First-principles data

As1 K3 S11 Ta2 in Cc / r²SCAN / gap slope with pressure: -27.7 meV/GPa / calculated gap slope with log volume: 0.46 eV / calculated least direct gap slope with log volume: 0.41 eV / hydrostatic bulk modulus: 16.4 GPa
C<sub>15</sub>H<sub>9</sub>ClO in P2<sub>1</sub> / r2SCAN+rVV10 / gap slope with pressure: -173 meV/GPa / calculated gap slope with log volume: 2.10 eV / calculated least direct gap slope with log volume: 2.11 eV / hydrostatic bulk modulus: 12.1 GPa
Fe1 Sb2 Se4 in C2/m / r2SCAN+rVV10 / gap slope with pressure: -15.1 meV/GPa / calculated gap slope with log volume: 0.41 eV / calculated least direct gap slope with log volume: 1.09 eV / log moment slope with log volume: 0.11 / hydrostatic bulk modulus: 26.9 GPa
Al1 P1 S1 Si1 in P3m1 / r2SCAN+rVV10 / gap slope with pressure: -286 meV/GPa / calculated gap slope with log volume: 7.38 eV / calculated least direct gap slope with log volume: 2.42 eV / hydrostatic bulk modulus: 25.8 GPa
Ag1 Ge1 In1 Se4 in I-4 / r2SCAN+rVV10 / gap slope with pressure: 37.7 meV/GPa / calculated gap slope with log volume: -1.41 eV / calculated least direct gap slope with log volume: -1.41 eV / hydrostatic bulk modulus: 37.3 GPa
rock-salt potassium chloride in Fm-3m / r2SCAN+rVV10 / gap slope with pressure: 175 meV/GPa / calculated gap slope with log volume: -3.68 eV / calculated least direct gap slope with log volume: -3.68 eV / hydrostatic bulk modulus: 21.0 GPa; vs measured: bulk modulus = 18.1 GPa (295 K, Voigt-Reuss-Hill average of measured elastic constants)
Sc(NO3)2(OH)·3H2O in P-1 / r2SCAN+rVV10 / gap slope with pressure: -34.1 meV/GPa / calculated gap slope with log volume: 0.58 eV / calculated least direct gap slope with log volume: 0.12 eV / hydrostatic bulk modulus: 17.0 GPa
M-niobium pentoxide / r²SCAN / gap slope with pressure: -27.4 meV/GPa / calculated gap slope with log volume: 4.73 eV / hydrostatic bulk modulus: 173 GPa
Ni1 O8 P2 Pb2 in P2<sub>1</sub>/c / r2SCAN+U / gap slope with pressure: 16.0 meV/GPa / calculated gap slope with log volume: -1.11 eV / calculated least direct gap slope with log volume: -1.11 eV / log moment slope with log volume: -0.01 / hydrostatic bulk modulus: 69.1 GPa
Bi1 C1 F1 O3 in P-62m / r²SCAN / gap slope with pressure: 51.2 meV/GPa / calculated gap slope with log volume: -6.16 eV / calculated least direct gap slope with log volume: -6.35 eV / hydrostatic bulk modulus: 120 GPa
Ag<sub>2</sub>PdCl<sub>4</sub> (silver tetrachloropalladate) in Cmce / r²SCAN / gap slope with pressure: -89.2 meV/GPa / calculated gap slope with log volume: 2.77 eV / hydrostatic bulk modulus: 31.1 GPa
In1 S4 Sc1 Zn1 in Imma / r²SCAN / gap slope with pressure: -16.0 meV/GPa / calculated gap slope with log volume: 1.28 eV / calculated least direct gap slope with log volume: 1.28 eV / hydrostatic bulk modulus: 79.9 GPa
Cr1 O10 Ti1 V2 in P-4m2 / r2SCAN+rVV10 / gap slope with pressure: -14.1 meV/GPa / calculated gap slope with log volume: 0.64 eV / calculated least direct gap slope with log volume: 0.64 eV / hydrostatic bulk modulus: 45.5 GPa
Cd2 K2 O6 Te1 in C2/m / r²SCAN / gap slope with pressure: 59.6 meV/GPa / calculated gap slope with log volume: -3.95 eV / calculated least direct gap slope with log volume: -3.76 eV / hydrostatic bulk modulus: 66.3 GPa
Al3 F14 Na5 in P4/mnc / r²SCAN / gap slope with pressure: 106 meV/GPa / calculated gap slope with log volume: -5.63 eV / calculated least direct gap slope with log volume: -5.60 eV / hydrostatic bulk modulus: 52.9 GPa
LaAlIrO6 in P-31c / r²SCAN / gap slope with pressure: -3.4 meV/GPa / calculated gap slope with log volume: 0.51 eV / calculated least direct gap slope with log volume: 0.30 eV / log moment slope with log volume: 0.07 / hydrostatic bulk modulus: 149 GPa
F3 O1 Sb1 in P2<sub>1</sub>2<sub>1</sub>2<sub>1</sub> / r²SCAN / gap slope with pressure: 46.6 meV/GPa / calculated gap slope with log volume: -2.14 eV / calculated least direct gap slope with log volume: -2.30 eV / hydrostatic bulk modulus: 45.9 GPa
Ce1 Cs2 Sc2 Se6 in C2/m / r2SCAN+rVV10 / gap slope with pressure: 14.5 meV/GPa / calculated gap slope with log volume: -0.49 eV / calculated least direct gap slope with log volume: -0.59 eV / hydrostatic bulk modulus: 33.9 GPa
Gd3 O24 Y13 in P1 / r²SCAN / gap slope with pressure: 18.3 meV/GPa / calculated gap slope with log volume: -2.71 eV / calculated least direct gap slope with log volume: -3.07 eV / log moment slope with log volume: 0.02 / hydrostatic bulk modulus: 147 GPa
Ba2 Bi1 O11 V3 in P2<sub>1</sub>/c / r²SCAN / gap slope with pressure: -17.8 meV/GPa / calculated gap slope with log volume: 0.99 eV / hydrostatic bulk modulus: 55.8 GPa
Ba2 Pb1 in Pnma / r²SCAN / gap slope with pressure: -8.7 meV/GPa / calculated gap slope with log volume: 0.17 eV / calculated least direct gap slope with log volume: 0.17 eV / hydrostatic bulk modulus: 19.7 GPa
SrCa3Hf4O12 in Pm / r²SCAN / gap slope with pressure: 10.4 meV/GPa / calculated gap slope with log volume: -1.76 eV / calculated least direct gap slope with log volume: -1.76 eV / hydrostatic bulk modulus: 168 GPa
Ba2 O4 V1 in I4/mmm / r2SCAN+U / gap slope with pressure: -28.8 meV/GPa / calculated gap slope with log volume: 2.90 eV / calculated least direct gap slope with log volume: 2.39 eV / log moment slope with log volume: 0.52 / hydrostatic bulk modulus: 101 GPa
K3SmSi2O7 in P63/mcm / r²SCAN (remark: 4f levels left out) / gap slope with pressure: 26.1 meV/GPa / calculated gap slope with log volume: -2.41 eV / calculated least direct gap slope with log volume: -2.41 eV / hydrostatic bulk modulus: 92.4 GPa
Rb2TaBr6 in Fm-3m / r2SCAN+rVV10 / gap slope with pressure: -71.4 meV/GPa / calculated gap slope with log volume: 1.25 eV / calculated least direct gap slope with log volume: 0.39 eV / log moment slope with log volume: 0.04 / hydrostatic bulk modulus: 17.5 GPa
Al1 K3 P2 in P-1 / r2SCAN+rVV10 / gap slope with pressure: 43.5 meV/GPa / calculated gap slope with log volume: -0.95 eV / calculated least direct gap slope with log volume: -0.95 eV / hydrostatic bulk modulus: 21.9 GPa
Ba2 Ge1 S2 Se2 in P2<sub>1</sub>/m / r2SCAN+rVV10 / gap slope with pressure: -97.4 meV/GPa / calculated gap slope with log volume: 2.86 eV / hydrostatic bulk modulus: 29.4 GPa
H1 O3 P1 Tl1 in P2<sub>1</sub>/c / r²SCAN / gap slope with pressure: -64.2 meV/GPa / calculated gap slope with log volume: 1.26 eV / calculated least direct gap slope with log volume: 1.08 eV / hydrostatic bulk modulus: 19.6 GPa
Ag1 Cu1 F2 S2 Sr2 in P-4m2 / r²SCAN / gap slope with pressure: 54.1 meV/GPa / calculated gap slope with log volume: -3.68 eV / calculated least direct gap slope with log volume: -3.68 eV / hydrostatic bulk modulus: 68.1 GPa
Na3 O12 S3 V1 in P-1 / r2SCAN+U / gap slope with pressure: 14.8 meV/GPa / calculated gap slope with log volume: -0.63 eV / calculated least direct gap slope with log volume: -0.63 eV / log moment slope with log volume: 0.01 / hydrostatic bulk modulus: 42.7 GPa
Ag1 S4 Sc1 Sn1 in Imma / r²SCAN / gap slope with pressure: 17.0 meV/GPa / calculated gap slope with log volume: -1.21 eV / calculated least direct gap slope with log volume: -1.35 eV / hydrostatic bulk modulus: 71.3 GPa
VO(PO<sub>4</sub>) (vanadyl phosphate) in C2/m / r2SCAN+rVV10 / gap slope with pressure: 22.7 meV/GPa / calculated gap slope with log volume: -1.39 eV / calculated least direct gap slope with log volume: -1.46 eV / hydrostatic bulk modulus: 61.4 GPa